We ran r2SCAN on glassy Si0.55Ta0.25Sc0.2O1.256N0.513 (remark: a learned potential made the glass) and found that its energy of formation is -2.441 eV atom⁻¹.
When rutile (titania) is calculated with PBEsol, the mean atomic volume is 10 Å3/atom. As measured, it has a volume of 10.39 Å³/atom (diffraction).
We ran r2SCAN+rVV10 on C11H7BF9N3 (space group P2_1) and found that its hole effective mass along b is 26 m₀.
When a H interstitial (H_i) in layered lithium niobite is calculated with r2SCAN, against HSE06's band edges, the donor ionisation energy (EC − ED) is 0.85 eV, the EA − EV is 1.93 eV and the trap depth of the deepest defect level, relative to the nearest band edge is 0.85 eV.
When ErZn12 (space group I4/mmm) is calculated with r2SCAN, the average Bader charge of Er is 1.53 e and the average Bader charge of Zn is -0.13 e.
We ran r2SCAN on the (105) surface plane of TiTa5Re4 (space group P4/mmm) and found that its surface energy is 3.2 J m-2.
When SiPN3 (space group P2_1) is calculated with r2SCAN, the single-crystal elastic constant C44 is 76.5 GPa, the single-crystal elastic constant C55 is 90.6 GPa, the single-crystal elastic constant C66 is 154 GPa, the single-crystal elastic constant C15 is 3.4 GPa, the single-crystal elastic constant C25 is -2.4 GPa and the single-crystal elastic constant C35 is -1.1 GPa.
When NiTi (space group P2_1/m) (-1% uniaxial strain along [100]) is calculated with TASK, the calculated Eg is 0.0 eV. Measurements on unstrained NiTi (martensite, P21/m) find a band gap of 0 eV (metallic, no gap).